Computed values

Formula	Symmetry	System	Theory	Remark	Result	experiment
Ba8Sr2Au	C2/m	-	r2SCAN meta-GGA	-	bandgap calculated with spin–orbit coupling (SOC) 0.00 eV	-
ZrTe2 (zirconium(IV) telluride)	R-3m	-	r2SCAN+D3(BJ)	-	near-Fermi-level density of states (DOS, window half-width ≈ 0.2 eV) 0.219 states/eV per atom	-
Sr3WTe5	Pm	-	r2SCAN meta-GGA	-	crystal density 5.80 g/cc; energy above the lowest-energy combination of other phases 34 meV per atom; cohesive energy of the solid 4.11 eV/atom; DOS(E_F) 0.07 per eV per atom	-
Sr2CdO2Br2	C2/m	-	WC	-	VRH shear modulus G 18.31 GPa; E_Hill 48.50 GPa; Poisson's ratio from the Hill-averaged bulk and shear moduli 0.324; longitudinal sound velocity v_l (polycrystalline) 3.748 km s⁻¹; v_t (polycrystal) 1.912 km s⁻¹	-
amorphous Ga0.83Zn0.09Sn0.08O1.49	-	-	r2SCAN with HSE06's shift	a learned potential made the glass	n (λ = 633 nm) 1.900	-
TiInBr6	R-3	-	r2SCAN meta-GGA	without LO-TO splitting	maximum zone-center phonon frequency (no LO-TO splitting) 220 cm^-1	-
TlInPBi	Cc	-	r2SCAN meta-GGA	-	highest Gamma-point phonon wavenumber of the calculated cell 298.2 cm^-1; formation energy referenced to the I-42d phases of In2PBi and Tl2PBi 3.07 meV per atom	-
La2YScO6	P2_1/c	-	SevenNet-0 (machine-learned potential)	-	K_0 141 GPa	-
Rb2SnH5F	I4mm	ε_[100] = +1.5%, uniaxial	r2SCAN meta-GGA	-	strong-absorption onset (α = 10 μm⁻¹) 5.001 eV; R at 589 nm 7.259 %; 589 nm refractive index 1.738; 589 nm extinction coefficient 0.000; 193 nm refractive index 2.235; 193 nm extinction coefficient 0.812	-
KSn2MoF8	P-1	-	r2SCAN+U	-	energy above hull (E_hull) 30 meV per atom; crystal density 4.40 g/cc; formation energy per atom including spin-orbit coupling -2.644 eV/atom	-
Ca2NiMnO6	P312	300 K	r2SCAN+U	-	grain-interior phonon thermal conductivity parallel to a at 100 nm grain size 4.5 W/(m·K); intragrain lattice thermal conductivity along b for a grain size of 100 nm 4.5 W/(m·K); intragrain lattice thermal conductivity along c for a grain size of 100 nm 25 W/(m·K)	-
Sb2Si3O9	P6_3/m	-	r2SCAN+rVV10	-	zz component of the Sb electric-field-gradient tensor in its principal axis system -41.2 ×10²¹ V/m²; EFG asymmetry parameter η at the Sb site 0.00; modulus of the antimony nuclear quadrupole coupling e²Qq/h 541 MHz; highest-frequency Sb NQR line 162 MHz; zz component of the Si electric-field-gradient tensor in its principal axis system 2.06 ×10²¹ V/m²; EFG asymmetry parameter η at the Si site 0.16	-
C10H4N2S2	P-1	-	r2SCAN+rVV10 shifted to the HSE06 gap	-	RI at 589 nm (vibration direction 25° from a) 1.59; RI at 589 nm (36° from the c axis) 2.06; refractive index n at 34° from [010] (λ = 589 nm) 3.16	-
Pd2AgS	P21/c	-	r2SCAN meta-GGA	-	cell volume per atom 16.4 Å³/atom	-
1T-stannic selenide	P-3m1	-	rVV10	-	wavenumber of the lowest-lying optical phonon at the Brillouin zone centre (negative if imaginary) 117.9 cm^-1; average κ_L at room temperature 3.840 W/(m·K); κ_L (⊥ c, 300 K) 5.238 W/(m·K); κ_l,avg (300 K, no isotope scattering) 3.889 W/(m·K)	thermal conductivity 6.9 W/(m K) (single crystal, in the basal plane, 300 K, laser flash)
NaGeVSe3	P2_1/m	-	r2SCAN+rVV10	-	total magnetic moment per atom 0.33 Bohr magnetons per atom	-
TaPtSi	Pnma	-	r2SCAN meta-GGA	-	total magnetic moment per atom 0.00 Bohr magnetons per atom	-
Na5Tm4Si4O16F	I-4	300 K	r2SCAN meta-GGA	-	grain-interior phonon thermal conductivity parallel to a at 100 nm grain size 1.5 W/(m·K); intragrain lattice thermal conductivity along b for a grain size of 100 nm 1.5 W/(m·K); intragrain lattice thermal conductivity along c for a grain size of 100 nm 2.0 W/(m·K)	-
4H-SiC	P63mc	Mg on Si's site next to Si on C's site	HSE06 hybrid DFT	Mg_Si–Si_C(+4) may not be converged	pairing energy (positive = bound) for E_F at the VBM 4.88 eV	-
CaYAuSn	F-43m	-	r2SCAN meta-GGA	-	Ca-3d N(E_F) per eV per Ca atom 0.26; Y-4d N(E_F) per eV per Y atom 0.51; Au-5d N(E_F) per eV per Au atom 0.028; Sn-5s N(E_F) per eV per Sn atom 0.016; Sn-5p N(E_F) per eV per Sn atom 0.17	-
LaMgPd2Zn	I-4m2	on the lattice of SrMgPd2Zn	AM05	-	near-Fermi-level density of states (DOS, window half-width ≈ 0.2 eV) 0.522 states/eV per atom	-
RuB (ruthenium monoboride)	Immm	-	PBEsol+DMFT	-	maximum long-time d-shell magnetic moment in the paramagnetic phase 0.083 Bohr magnetons; max. instantaneous d moment 1.512 Bohr magnetons; quasiparticle mass renormalization 1.136	-
Nb3Al4	Immm	-	r2SCAN meta-GGA	-	crystal density 5.564 g/cc; average nearest-neighbor distance 2.646 Å; lattice parameter a 2.888 Å; cell parameter along the b axis 4.415 Å; lattice constant c 18.10 Å; mean radius of the first coordination shell around the aluminum site 2.570 Å	-
CsNaSiF6	P312	-	r2SCAN meta-GGA	-	zz component of the Cs electric-field-gradient tensor in its principal axis system -9.87 ×10²¹ V/m²; EFG asymmetry parameter η at the Cs site 0.00; modulus of the cesium nuclear quadrupole coupling e²Qq/h 0.818 MHz; highest-frequency Cs NQR line 0.175 MHz; zz component of the Na electric-field-gradient tensor in its principal axis system 1.18 ×10²¹ V/m²; EFG asymmetry parameter η at the Na site 0.00	-